Calculations on P_O in Ga₄₀O₆₀ glass (mean over sites) with HSE (remark: this method missed its lab check; a learned potential made the glass) yield an ε_vert(0→+1) − E_VBM of 0.51 eV, an E_CBM − ε_vert(0→+1) of 3.24 eV, an ε_vert(-1→0) − E_VBM of 1.17 eV and an E_CBM − ε_vert(-1→0) of 2.58 eV.
With r2SCAN+rVV10, we obtain for Ir(111) on NaTaO3(120) (orthorhombic perovskite structure) (remark: this method failed a lab check: a work of adhesion's change between two substrates) a work of separation (WoS) of 0.84 J/m^2, a work of adhesion W_ad (at most 2γ_metal) of 0.84 J/m^2 and a contact angle of 135 degrees.
In the lab, unstrained CdS (F-43m) shows a volume of 24.81 Å³/atom (diffraction). With vdW-DF-cx, we obtain for zinc-blende CdS [F-43m] (-1% uniaxial strain along [001]) a V/N of 24.9 Å3/atom.
With r²SCAN, we obtain for Sr₂CuCrO₃S [P4/nmm, tetragonal] an isochoric specific heat capacity (298 K) of 0.460 J/g·K.
With r2SCAN+rVV10, we obtain for La₆Si₂PBr₃ [C2/m, monoclinic] an unscreened Drude plasma energy of 3.39 eV, a minimum unscreened plasma energy over polarizations of 2.43 eV, a ħω of the lowest plasmon of 10.34 eV, a solar absorptance at zero transmittance of 60 %, a light transmittance τ_v of a 10 nm layer of 59 % and a hyperbolic bandwidth of 0.21 eV.
Calculations on the LaCoNi₄(110) surface [Cmmm, orthorhombic] with r²SCAN yield a surface energy per unit area of 1.73 J/m^2.
Calculations on Zr₂CO [R3m, rhombohedral] with r²SCAN (remark: doubtful) yield a basal-plane ρ_e-ph at 300 K of 33.29 μΩ·cm, a phonon contribution to the c-axis resistivity at 300 K of 75.02 μΩ·cm, a λ_ep of 0.187 and a mean free path of electrons at 300 K of 11.75 nm.
With r2SCAN+rVV10, we obtain for V_Se× in LaBiSe [P4/nmm, tetragonal] a total magnetic moment change ΔM upon vacancy formation of 0.00 μ_B.
Calculations on Y₂Cu₂O₂TeSe [P4mm, tetragonal] with r²SCAN yield a frequency of the strongest IR mode of 361 cm⁻¹, an integrated molar absorption coefficient of the strongest IR band of 2867 km/mol, an infrared intensity sum of 5437 km/mol and a max. polar LO freq. of 563 cm⁻¹.
Calculations on La₂CoGeO₆ [P2₁/c, monoclinic] (at 300 K) with r2SCAN+U yield a lattice component of thermal conductivity (κ_l) of 4.3 W m⁻¹ K⁻¹, a lattice thermal conductivity κ_pure of isotopically pure material of 4.3 W m⁻¹ K⁻¹, a phonon thermal conductivity for a grain size of 100 nm of 3.0 W m⁻¹ K⁻¹, a lattice heat diffusivity of 1.5 mm²/s, a heat capacity at constant volume (C_v) of 2.78 MJ/(m³ K) and a heat-capacity-weighted phonon–phonon linewidth in per cent of frequency of 2.8.
Calculations on C₅H₁₃Cl₃N₂Zn [P2₁, monoclinic] with r2SCAN+rVV10 yield a valence-band separation E_v1 − E_v2 of 0.00 eV.
With r2SCAN+U and HSE06, we obtain for langasite-type Sr₃Fe₃SbSi₂O₁₄ a frequency of the strongest IR mode of 852 cm⁻¹, an integrated molar absorption coefficient of the strongest IR band of 2755 km/mol, an infrared intensity sum of 16616 km/mol and a max. polar LO freq. of 1016 cm⁻¹.
Calculations on PdGeAs₄ [P2₁/c, monoclinic] with r²SCAN yield an ω_p of 2.77 eV, a square root of the mean-square Fermi velocity of 5.49 ×10⁵ m/s, a ρ·λ of 39.9 ×10⁻¹⁶ Ω m², a minimum plasma frequency of 2.22 eV, a max. plasma freq. of 3.38 eV and a ρλ product along the best axis of 28.6 ×10⁻¹⁶ Ω m².
Calculations on NiTaO₄ [I4₁md, tetragonal] (at 600 K) with r2SCAN+U yield a percentage ratio of third-order to harmonic forces under classical thermal sampling of 22, a four-phonon percentage of the total scattering rate of heat-carrying phonons of 11 and an off-diagonal contribution to lattice thermal conductivity in percent of 15.
Calculations on C₃₇H₂₈O₄ [I4̄, tetragonal] with r2SCAN+rVV10 yield an E_hull of 323 meV per atom, an energy of cohesion of 5.20 eV atom⁻¹ and a crystal density of 1.26 g/cm3.
Experimentally, Tl4SnSe4 (P21/c) has a band gap of 1.5 eV. With r2SCAN+rVV10, we obtain for Tl₄SnSe₄ [P2₁/c, monoclinic] a calculated direct gap E_g,dir with spin-orbit coupling included of 1.32 eV.
Calculations on Fe4P6ON12 [I-43m] with HSE yield a calculated bandgap energy of 3.62 eV.
Calculations on TiTa₂Sb [P4₂/mmc, tetragonal] (on the lattice of TiV2Sb) with GGA-PBEsol yield a density of states N(E) averaged over approximately E_F ± 0.2 eV of 0.917 states/eV per atom.
With HSE, we obtain for PtSnSeS₂ [C2/m, monoclinic] (-2.25% biaxial strain in the (010) plane, other dimensions held) a calculated bandgap energy of 2.01 eV.
Calculations on holes in the valence band of HIO₃ [P2₁2₁2₁, orthorhombic] with HSE06 + spin-orbit coupling yield a Seebeck coefficient α for a doping density of 1e+18/cm³ at 600 K of 731 μV K⁻¹, a Seebeck coefficient α for a doping density of 1e+19/cm³ at 600 K of 533 μV K⁻¹, a Seebeck coefficient α for a doping density of 1e+20/cm³ at 600 K of 338 μV K⁻¹ and a Seebeck coefficient α for a doping density of 1e+21/cm³ at 600 K of 157 μV K⁻¹.
With r²SCAN, we obtain for Ti₂WPd [P4/mmm, tetragonal] a Ti-site V_zz of 1.29 ×10²¹ V/m², an asymmetry parameter of the electric field gradient at Ti of 0.00, a magnitude of e²qQ/h at the Ti site of 7.68 MHz, a frequency of the uppermost Ti NQR line of 1.65 MHz, a W-site V_zz of 24.2 ×10²¹ V/m² and an asymmetry parameter of the electric field gradient at W of 0.00.
Calculations on Zn2In2S5 [P63mc] with r2SCAN+rVV10 and r2SCAN yield an isotropic average of the electronic dielectric tensor of 7.28.
With r²SCAN, we obtain for Sc3Cu2In3 [P-62m] a color coordinate L* of 78, a CIELAB a* of -2, a colour coordinate b* of 9 and a C*_ab of 9.
Calculations on rock-salt LuBi [Fm3̄m, cubic] with r2SCAN + spin-orbit coupling (remark: The undoped crystal's own electrons and holes change the coefficient by 10 μV/K or more up to 10²¹ per cm³ at 300 K, up to 10²¹ at 600 K and up to 10²¹ at 900 K, and the second set's often at heavier doping and lower temperature too. Those values, of which some even have their sign reversed, hang on the overlap, and on giving electrons and holes the same relaxation time. r2SCAN can close a real gap. HSE06 gives these bands no gap) yield an intrinsic carrier density at 300 K of 6.8e+20 per cm³, an intrinsic carrier density at 600 K of 6.9e+20 per cm³ and an intrinsic carrier density at 900 K of 7.2e+20 per cm³.